Calculations on Tl₃YU₂Se₆ (space group C2/m, #12) with HSE yield a calculated Eg^dir of 1.45 eV. With HSE, we obtain for Sr₂CuRh₃O₈ (space group Cm, #8) a calculated Eg^dir of 0.93 eV. Calculations on C₁₀H₁₈N₄O₄S₃ (space group P1̄, #2) with HSE yield a calculated Eg^dir of 5.04 eV and a calculated band gap with SOC of 4.99 eV. With HSE, we obtain for K₂NaHoCl₆ (space group P2₁/c, #14) (remark: 4f levels left out) a calculated Eg^dir of 7.03 eV. Calculations on K4V2O7 (space group C2/m) with HSE yield a calculated Eg^dir of 5.11 eV and a calculated band gap with SOC of 5.07 eV. With HSE, we obtain for Na₂Mn₃O₇ (space group P1̄, #2) a calculated Eg^dir of 3.46 eV. With HSE, we obtain for TlBaLaSc₂Se₂S₄ (space group Cc, #9) a calculated Eg^dir of 2.43 eV. With HSE, we obtain for Cr(NH₃)F₃ (space group Aem2, #39) a calculated Eg^dir of 5.17 eV. Calculations on IrTaO₄ (space group P2₁/c, #14) with HSE yield a calculated Eg^dir of 1.62 eV, a calculated band gap with SOC of 1.45 eV, a D_calc of 10.71 g/cc and a formation energy ΔEcp relative to the most competing phases of 54 meV atom⁻¹. Calculations on BaO₃ (space group Aea2, #41) with HSE yield a calculated Eg^dir of 4.29 eV, a D_calc of 4.53 g/cc and a formation energy ΔEcp relative to the most competing phases of 88 meV atom⁻¹. Calculations on n = 2 Ruddlesden–Popper Sr₃Ti₂O₇ with HSE yield a calculated Eg^dir of 3.73 eV and a calculated band gap with SOC of 3.44 eV. As measured, it has a band gap of 3.22 eV (powder, photoelectrochemical photocurrent spectrum). With HSE, we obtain for K3Ba2OsO6 (space group C2/m) a calculated Eg^dir of 2.76 eV. With HSE, we obtain for Tl₂PaU₂S₆ (space group C2/m, #12) a calculated Eg^dir of 1.10 eV. With HSE, we obtain for stannite CuZn₂GaSe₄ (space group I4̄2m, #121) a calculated Eg^dir of 1.80 eV and a calculated band gap with SOC of 1.76 eV. Calculations on La(SeO3)F (space group P-1) with HSE yield a calculated Eg^dir of 5.87 eV and a calculated band gap with SOC of 5.86 eV. With G0W0@r²SCAN, we obtain for KSbSe₂ (space group P1̄, #2) (structure from r2SCAN with the rVV10 vdW correction) a calculated Eg^dir of 2.51 eV. With HSE, we obtain for Sr₂Ir₃O₈ (space group C2/m, #12) a calculated Eg^dir of 1.52 eV. With HSE, we obtain for SrBiAuTe₃ (space group P2₁/m, #11) a calculated Eg^dir of 1.17 eV, a calculated band gap with SOC of 0.26 eV and a calculated smallest same-k valence-to-conduction gap with SOC of 0.36 eV. Calculations on YAg₂InS₄ (space group Imma, #74) with r²SCAN yield a calculated Eg^dir of 0.67 eV. With r²SCAN, we obtain for Rb₂ScSi₄O₁₀F (space group P2₁/m, #11) a calculated Eg^dir of 5.77 eV. With r²SCAN+U, we obtain for K2Mn3F8 (space group C2/m) a calculated Eg^dir of 3.38 eV. With HSE, we obtain for beta-CsSnI₃ a calculated Eg^dir of 0.71 eV, a calculated band gap with SOC of 0.46 eV and a calculated smallest same-k valence-to-conduction gap with SOC of 0.46 eV. With mTASK, we obtain for demicheleite-(Br) (BiSBr) (space group Pnma) (on the r2SCAN+rVV10 structure) a calculated Eg^dir of 3.21 eV. Experiment gives BiSBr (Pnma) a smallest direct gap of 2.03 eV (film, photothermal deflection spectroscopy). Calculations on Rb₂Li₂SiO₄ (space group P1̄, #2) with GW (G0W0@r²SCAN) yield a calculated Eg^dir of 7.32 eV, a quasiparticle residue at the top of the valence band of 0.80, a quasiparticle renormalization factor Z at the CBM of 0.87, a calculated band gap with SOC of 7.22 eV and a calculated smallest same-k valence-to-conduction gap with SOC of 7.32 eV.